Simulation summary

Task: estimate the r2SCAN+rVV10 result for amorphous SiBaAlBON (24.9 at.% Si, 10.9 at.% Ba, 5.2 at.% Al, 2.6 at.% B, 24.2 at.% O and 32.1 at.% N) (remark: a learned potential made the glass).
Answer: longitudinal speed of sound 5.66 km/s and transverse speed of sound 3.17 km/s

Task: estimate the r2SCAN+D4 result for NbFeSb half-Heusler.
Answer: longitudinal speed of sound 5.91 km/s, transverse speed of sound 3.23 km/s and Debye temperature 413 K
As measured, it has a Debye temperature of 375 K (polycrystal, calorimetric, C/T vs T² fit below 11 K).

Q: What does r2SCAN+rVV10 give for amorphous AlMgBSiON (25.7 at.% Al, 7.2 at.% Mg, 5.9 at.% B, 3.4 at.% Si, 50.9 at.% O and 6.9 at.% N) (remark: a learned potential made the glass)?
A: The longitudinal speed of sound is 7.58 km/s and the transverse speed of sound is 4.22 km/s.

Q: What does r2SCAN give for cubic LuH2?
A: The longitudinal speed of sound is 4.45 km/s, the transverse speed of sound is 2.67 km/s and the Debye temperature is 400 K.
As measured, LuH2 (Fm-3m) has a Debye temperature of 361 K.